Benchmark for orthorhombic BaCl2 (Pnma)

### Bulk modulus
| source | value | notes |
|---|---|---|
| LDA | 43.41 GPa | calculated |
| PET-OMAD-S+D3(BJ) (machine-learned potential) | 37.33 GPa | calculated |
| PBE+D3(BJ) | 32.09 GPa | calculated |
| PBEsol | 33.29 GPa | calculated |
| r2SCAN | 33 GPa | calculated |
| r²SCAN+rVV10 | 36 GPa | calculated |
| lab | 47.2 GPa | - |

### Volume
| source | value | notes |
|---|---|---|
| r²SCAN0 | 29.46 Å³/atom | calculated |
| PET-OMat-S+D3(BJ) (machine-learned potential) | 29.45 Å³/atom | calculated |
| PET-OMat-S (machine-learned potential) | 30.8 Å³/atom | calculated |
| PET-MAD-S 1.6 (machine-learned potential) | 29.65 Å³/atom | calculated |
| CHGNet 0.3.0 (machine-learned potential) | 30.43 Å³/atom | calculated |
| optB86b-vdW | 28.76 Å³/atom | calculated |
| r²SCAN+D3(BJ) | 29.13 Å³/atom | calculated |
| LDA | 27.04 Å³/atom | calculated |
| AM05 | 29.33 Å³/atom | calculated |
| PBE | 30.44 Å³/atom | calculated |
| PBEsol | 28.38 Å³/atom | calculated |
| PET-MAD-S 1.6+D3(BJ) (machine-learned potential) | 29.09 Å³/atom | calculated |
| r2SCAN | 29.64 Å³/atom | calculated |
| r²SCAN+rVV10 | 28.9 Å³/atom | calculated |
| lab | 29.24 Å³/atom | diffraction |

### Entropy at 300 K
| source | value | notes |
|---|---|---|
| PBEsol | 124.8 J/(K mol BaCl2) | calculated |
| lab | 124 J/(mol K) | standard entropy, 298 K |

### Static dielectric constant
| source | value | notes |
|---|---|---|
| PBEsol | 10.44 | calculated |
| r2SCAN | 9.735 | calculated |
| PBE+D3(BJ) | 10.38 | calculated |
| r²SCAN+rVV10 | 8.9 | calculated |
| lab | 11.4 | 293 K, anhydrous |

### Formation energy
| source | value | notes |
|---|---|---|
| PET-OMat-S+D3(BJ) (machine-learned potential) | -2.883 eV/atom | calculated |
| PET-OMAD-S+D3(BJ) (machine-learned potential) | -2.746 eV/atom | calculated |
| PBE+D3(BJ) | -2.797 eV/atom | calculated |
| optB86b-vdW | -2.844 eV/atom | calculated |
| r²SCAN+rVV10 | -3.03 eV/atom | calculated |
| SevenNet-0 (machine-learned potential) | -2.654 eV/atom | calculated |
| r2SCAN | -2.948 eV/atom | calculated |
| PBEsol | -2.634 eV/atom | calculated |
| PET-MAD-S 1.6 (machine-learned potential) | -2.972 eV/atom | calculated |
| PBE | -2.601 eV/atom | calculated |
| r²SCAN0 | -3.018 eV/atom | calculated |
| lab | -860 kJ/mol, or -2.97 eV/atom | formation enthalpy, standard enthalpy, from Born-Haber cycle data |